Simulation summary

- half-Heusler TiCoAs (F-43m): GGA-PBEsol bulk modulus 181 GPa
- Pd6In2H (Fm-3m): r2SCAN meta-GGA electrons per atom (filled shells, H 1s) 1.1, band centre from the Fermi level (filled shells, H 1s) -6.59 eV
- Li2ZrSn3S6 (C2/m): r2SCAN meta-GGA electron effective mass 0.81 m_e
- Na2CaMnBr6 (R3): r²SCAN+U+rVV10 formation energy -1.76 eV/atom
- C8H8AgF3N4O3S (P-1): r²SCAN+rVV10 electrons per atom (filled shells, F 2p) 5.1, band centre from the valence band top (filled shells, F 2p) -6.78 eV
- GaAl3O6 (R-3): r2SCAN meta-GGA formation energy -2.99 eV/atom
- GeS2 (010) (Fdd2), 20.7 Å thick layer: r2SCAN meta-GGA surface electron affinity 4.46 eV
- IrSiTe (P21/c): r2SCAN meta-GGA energy above hull 0.0 meV/atom, cohesive energy 5.24 eV/atom, density 9.90 g/cm³, formation energy with spin-orbit coupling -0.528 eV/atom
- Sr2Co2O5 (Cm): r²SCAN+U electron mass (along b) 9.4 m_e, electron mass (at 11° from a) 12 m_e, electron mass (at 11° from the normal to the ab plane) 19 m_e
- In3BP3As (R3m): GFN1-xTB (tight binding) lowest optical phonon at the zone centre (negative if imaginary) 19.94 cm⁻¹
- alpha-CF4 (C2/c), at 4 GPa: HSE06+D3 (remark: doubtful: two programs disagree under rVV10) volume 10.5 Å³/atom [measured: CF4 (C2/c) at ambient pressure: volume = 13.28 Å³/atom (diffraction)]
- LiH2F3 (Pnma): r²SCAN+rVV10 shifted to the HSE06 gap refractive index at long wavelengths 1.35, electronic permittivity 1.83, refractive index at 589 nm 1.36, birefringence at long wavelengths 0.063, birefringence at 589 nm 0.064, Abbe number 140
- Sr3GaN3 (P63/m), nitrogen monovacancy (VN): r²SCAN with HSE06 band edges (remark: further charges may be stable) emission width at 300 K (electron capture at charge +2) 0.37 eV
- KTl2AsI6 (R3): r²SCAN+rVV10 nearest neighbours (As–I) 2.86 Å, nearest neighbours (K–I) 3.34 Å, nearest neighbours (Tl–I) 3.47 Å
- C9H7AgN2 (P21), oxygen-on-nitrogen substitution (ON), 2a site (0.02, 0.51, 0.29), in equilibrium with the host's decomposition products: r²SCAN+rVV10 with HSE06 band edges formation energy with Fermi level at valence band top (charge +1) 0.78 eV, formation energy with Fermi level at valence band top (charge 0) 2.77 eV, formation energy with Fermi level at valence band top (charge -1) 6.15 eV
- Ba3CoO6 (C2/m), on the lattice of Ba3IrO6: MACE-MPA-0 (machine-learned potential) lowest optical phonon at the zone centre (negative if imaginary) 72.89 cm⁻¹
- Li2MnSnS4 (Pc): r2SCAN meta-GGA Neel temperature 16 K, mean field temperature 21 K, Curie Weiss temperature -28 K, magnon bandwidth 2.4 meV, fastest magnon speed 1.5 km/s, slowest magnon speed 1.2 km/s
- SrAgSeF (P4/nmm): r2SCAN meta-GGA hole mass (in the ab plane) 0.64 m_e
- Ca3MnGa3Ge2 (10-10) (P-62m), 12.0 Å thick layer: PBEsol+DMFT theoretical band gap 0.00 eV
- Mg2LaSmCu4 (P-6m2), -0.5% uniaxial strain along [0001]: GGA-PBEsol (remark: doubtful) density of states within about 0.2 eV of the Fermi level 1.690 states/eV per atom
- RhCu4Zn5 (P4/mmm): r2SCAN meta-GGA bulk modulus 144 GPa
- MgZn4SeTe4 (Imm2): B3PW91 theoretical band gap 2.52 eV
- MoS (Cm): r²SCAN+rVV10 formation energy -0.69 eV/atom
- C3H5AgOS2 (P21/c): r²SCAN+rVV10 highest phonon frequency 3148 cm-1, mean phonon frequency 983 cm-1, Debye temperature of the mean phonon frequency 1885 K, widest phonon gap 1513 cm-1, zero point energy 182.8 meV/atom, isochoric specific heat at 298 K 0.626 J/(g K)
- KFe(SeO4)2 (C2/m): r²SCAN+U magnetic moment 0.00 μB/atom
- NaNdO2 (I41/amd): r2SCAN meta-GGA density 5.36 g/cm³, energy above competing phases -96 meV/atom
- HfNTe (Pmmn): r²SCAN+rVV10 nearest neighbours (Hf–N) 2.09 Å, nearest neighbours (Hf–Te) 3.01 Å
- HfS3 (P21/m), Hf vacancy, in the growth that favours it most: r²SCAN+rVV10 with HSE06 band edges formation energy with Fermi level in mid gap 2.90 eV
- Gd2Pt3InGa4 (Cmc21): r2SCAN meta-GGA mean Bader charge (Gd) 1.61 e, mean Bader charge (Pt) -1.56 e, mean Bader charge (In) 0.57 e, mean Bader charge (Ga) 0.22 e
- RhAuAl2 (P4/mmm): r2SCAN meta-GGA nearest neighbours (Rh–Al) 2.59 Å, nearest neighbours (Au–Al) 2.76 Å
- Al6N2P3As (P3m1), +2% biaxial strain in the (0001) plane, other dimensions held: PET-OMat-S (machine-learned potential) energy relative to the unstrained cell 8.731 meV/atom, mean in-plane stress, positive in tension 3.833 GPa
- LiNbO3-type ZnSnO3 (R3c), interstitial H, in the growth that favours it most: r²SCAN with HSE06 band edges formation energy with Fermi level in mid gap -0.37 eV